First-principles data

formula  space group  case  theory  result  lab value
IrAu2Zn5  I4/mmm  (100) surface, 8.0 Å film  LDA  calculated band gap 0.0 eV  -
Cu7Zn2  -  (10-10)-oriented slab, thickness ≈ 12 Å, Au substituted for the outermost Cu  HISS  calculated band gap 0.0 eV  -
C15 Cu2Mg  -  -  HSE06  formation energy -0.1 eV per atom  formation enthalpy = -34.79 kJ/mol (powder, solution calorimetry in liquid aluminium)
CuIn2PSe2  No. 119  T = 600 K  r2SCAN+rVV10  cubic forces at classical thermal displacements percent of harmonic 29; four phonon percent of heat carrying phonons scattering 35; tunnelling percent of conductivity 4  -
CrInO6Te  No. 163  -  r2SCAN+U  hole mass (in the ab plane) 3.5 m_e; hole mass (along c) 4.0 m_e  -
N2SiSr  No. 14  -  r2SCAN  mean on site force constant (Sr) 104 N/m; mean on site force constant (Si) 571 N/m; mean on site force constant (N) 320 N/m  -
hafnium dodecaboride (111) surface  No. 225  top layer 3 B, then Hf  r2SCAN  work function 5.3 eV  -
AlO3Rh (10-10) surface  No. 194  top layer AlO2, then Rh2O2  r2SCAN  calculated gap at face 1.10 eV  -
CrGeOS  No. 38  -  r2SCAN+rVV10  mean Bader charge (Cr) 1.45 e; mean Bader charge (Ge) 0.60 e; mean Bader charge (O) -1.22 e; mean Bader charge (S) -0.83 e  -
BiN2SZr4  No. 187  -  r2SCAN  states at the Fermi level 0.44 per eV per atom  -
Ge4MnPd3Sr2  No. 115  -  r2SCAN  states at the Fermi level per eV per atom of its element (Sr 4d) 0.34; states at the Fermi level per eV per atom of its element (Mn 3d) 0.39; states at the Fermi level per eV per atom of its element (Pd 4d) 0.25; states at the Fermi level per eV per atom of its element (Ge 4s) 0.043; states at the Fermi level per eV per atom of its element (Ge 4p) 0.46  -
tantalum pentoxide  No. 5  mobile electrons  r2SCAN + SOC  Seebeck coefficient at 300 K (doping 1e+18 per cm³) -589 μV/K; Seebeck coefficient at 300 K (doping 1e+19 per cm³) -391 μV/K; Seebeck coefficient at 300 K (doping 1e+20 per cm³) -203 μV/K; Seebeck coefficient at 300 K (doping 1e+21 per cm³) -75 μV/K  -
zirconia  No. 137  -  r2SCAN  static dielectric constant 56  static permittivity = 26 (tetragonal, ceramic, 298 K, at 100 kHz)
double perovskite Ba2MgWO6  Fm-3m  -  PBEsol  formation energy -2.8 eV per atom  -
Cd4HgS4Te  Imm2  -  r2SCAN  bulk modulus 55 GPa  -
Nd7AsBr12  R-3  -  r2SCAN+rVV10  volume 32 Å³ per atom  -